First-principles data

We ran r²SCAN-L on Mg substituting for Hf in HfSe3 (P21/m) (6.25% Mg) and found that its computed maximum gap around the Fermi energy is 0.372 eV and its computed gap between the highest occupied and lowest unoccupied levels is 0.000 eV. When undoped HfSe3 (ZrSe3 type, P21/m) is measured, the optical gap is 1.02 eV (diffuse reflectance spectroscopy).
We ran HSE06 on the In_{Zn} defect in Au2ZnAt4 (P-42m) (1 in 4) and found that its computed maximum gap around the Fermi energy is 0.732 eV and its computed gap between the highest occupied and lowest unoccupied levels is 0.000 eV.
When the I_{S} defect in Pb7S2Se5 (C2/m) (1 in 6) is calculated with HSE06, the computed maximum gap around the Fermi energy is 0.799 eV and the computed gap between the highest occupied and lowest unoccupied levels is 0.000 eV.
We ran DD-PBE0 on the neutral Cs_{i} defect in caesium tetraiodomercurate (Cs2HgI4) (P21) (28-atom cell) and found that its computed maximum gap around the Fermi energy is 1.805 eV and its highest spin moment of any atom is 0.286 Bohr magnetons.
We ran HSE06 on the neutral S_{i} defect in cadmium zinc sulfide Cd3ZnS4 (Pm) (32-atom cell) and found that its computed maximum gap around the Fermi energy is 1.712 eV and its computed gap between the highest occupied and lowest unoccupied levels is 1.712 eV.
We ran DD-RSH-CAM on the neutral V_{S} defect (site 3 of 3) in CdZn5S3Se3 (R3) (24-atom cell) and found that its computed maximum gap around the Fermi energy is 2.543 eV and its computed gap between the highest occupied and lowest unoccupied levels is 2.543 eV.
When a neutral Cd interstitial in Cd2BiAsO6 (Cmc21) (40-atom cell) is calculated with r2SCAN, the computed maximum gap around the Fermi energy is 1.465 eV and the computed gap between the highest occupied and lowest unoccupied levels is 0.968 eV.
We ran PBEsol on a neutral Be-on-Mg antisite in MgBeZn2O4 (I-42m) (40-atom cell) and found that its computed maximum gap around the Fermi energy is 2.109 eV and its computed gap between the highest occupied and lowest unoccupied levels is 2.109 eV.
When the Ge_{P} defect in KAu2PSe4 (I222) (1 in 4) is calculated with r2SCAN, the computed maximum gap around the Fermi energy is 0.863 eV and the computed gap between the highest occupied and lowest unoccupied levels is 0.000 eV.
When the Se_{Si} defect (site 3 of 3) in 6H-carborundum (P63mc) (1 in 24) is calculated with WC, the computed maximum gap around the Fermi energy is 0.433 eV and the computed gap between the highest occupied and lowest unoccupied levels is 0.000 eV. Measurements on undoped SiC (6H, P63mc) find a band gap of 3.0 eV (300 K).
We ran HSE06 on B substituting for Ga in zinc-blende GaN (F-43m) (1 in 16) and found that its computed maximum gap around the Fermi energy is 3.189 eV and its computed gap between the highest occupied and lowest unoccupied levels is 3.189 eV. Experimentally, undoped GaN (zincblende, F-43m) has a band gap of 3.28 eV.
When Lu substituting for Sc (site 2 of 2) in Y2Sc4InN7 (R-3m) (1 in 12) is calculated with r²SCAN+D3(BJ)-ATM, the computed maximum gap around the Fermi energy is 0.680 eV and the computed gap between the highest occupied and lowest unoccupied levels is 0.680 eV.
When BaRuSbO6 (P312) is calculated with HSE06, the computed maximum gap around the Fermi energy is 1.941 eV, the computed gap between the highest occupied and lowest unoccupied levels is 1.941 eV and the highest spin moment of any atom is 2.143 Bohr magnetons.
When the yttrium gallium aluminum nitride YGaAl2N4 (Pm) is calculated with HSE06, the computed maximum gap around the Fermi energy is 3.385 eV and the computed gap between the highest occupied and lowest unoccupied levels is 3.385 eV.
We ran HSE06 on As substituting for S (site 2 of 4) in RbIn5S8 (C2/m) (12.5% As) (remark: doubtful: a missing or small moment may come from starting with too little spin, or none) and found that its computed maximum gap around the Fermi energy is 0.738 eV, its net spin magnetization integrated over the cell is 0.000 Bohr magnetons and its highest spin moment of any atom is 0.000 Bohr magnetons.
We ran DD-RSH-CAM on K2HgGeSe4 (I-42m) and found that its computed maximum gap around the Fermi energy is 2.972 eV and its computed gap between the highest occupied and lowest unoccupied levels is 2.972 eV.
We ran r2SCAN on Ta substituting for Hf in HfSnO4 (Pmn21) (1 in 4) and found that its computed maximum gap around the Fermi energy is 2.777 eV and its computed gap between the highest occupied and lowest unoccupied levels is 0.000 eV.
We ran r²SCAN+rVV10 on CdI2-type nickel(IV) oxide and found that its computed maximum gap around the Fermi energy is 1.227 eV and its computed gap between the highest occupied and lowest unoccupied levels is 1.227 eV.
When Mg substituting for Ge in orthorhombic CuGeO3 (Pmma) (1 in 6) is calculated with revPBE0 (remark: not the ground state; doubtful), the computed maximum gap around the Fermi energy is 1.847 eV. Measurements on undoped CuGeO3 (orthorhombic chain germanate, Pmma) find a band gap of 3.5 eV (optical absorption).
When the neutral In_{Sc} defect (site 1 of 4) in scandium indium nitride Sc7InN8 (Pmmm) (32-atom cell) is calculated with PBEsol, the computed maximum gap around the Fermi energy is 0.411 eV and the computed gap between the highest occupied and lowest unoccupied levels is 0.411 eV.
When WMo3S6Se2 (Imm2) is calculated with GW (G0W0@r²SCAN), the computed maximum gap around the Fermi energy is 1.186 eV and the computed gap between the highest occupied and lowest unoccupied levels is 1.186 eV.
We ran HSE06+D3(BJ) on Te substituting for Se (next to 2 Sn and 1 Ti) in TiSnSe4 (P2/c) (12.5% Te) and found that its computed maximum gap around the Fermi energy is 0.216 eV and its computed gap between the highest occupied and lowest unoccupied levels is 0.216 eV.